DFT results

CuTl2RbBr5 (space group I4cm) / r2SCAN+U+rVV10 / volume: 30.5 Å³/atom
ScCrRh14 (space group P4/mmm) / r2SCAN / volume: 14.0 Å³/atom
InAlTeS5 (space group P1) / PBEsol / volume: 25.2 Å³/atom
Ti5Sr4Si4O22 (space group C2/m) / r2SCAN / volume: 12.2 Å³/atom [experimental value: volume 12.09 Å³/atom (diffraction)]
α-AlH3 / PBE+D3 / volume: 8.0 Å³/atom [experimental value: AlH3 (Pnnm): volume 9.52 Å³/atom (293 K, diffraction)]
MgRhGa (space group P-3m1) / r2SCAN / volume: 15.0 Å³/atom
Ag2Pd(SO4)2 (space group P-1) / r2SCAN / volume: 14.2 Å³/atom
4H-ZnS / optB88-vdW / volume: 20.1 Å³/atom [experimental value: volume 19.81 Å³/atom (4-layer polytype, diffraction)]
LaSiF7 (space group P21/c) / r2SCAN / volume: 13.6 Å³/atom
C (space group Fd-3m) / PET-OMAD-S (machine-learned potential) / volume: 5.6 Å³/atom [experimental value: volume 5.67 Å³/atom (303 K, diffraction)]
SnPu2Cl8 (space group C2/m) / r2SCAN+rVV10 / volume: 26.4 Å³/atom
Re4TlRb2CsTe10 (space group R3) / r2SCAN+rVV10 / volume: 36.4 Å³/atom